1. MoAlB MAB phase [Cmcm]: r2SCAN meta-GGA heat of formation -0.48 eV atom⁻¹; vs measured: formation enthalpy = -132 kJ/mol (layered orthorhombic MoAlB, ceramic, 298 K, thermal analysis and calorimetry with literature data for MoB and Al)
2. Mo2Zr2CN [I-4m2, No. 119], on the lattice of Ti2Mo2CN: DFT (PBEsol) nearest-neighbor distance averaged over all atoms 2.064 Å, mean bond length between the Zr site and its 3 nearest neighbours 2.117 Å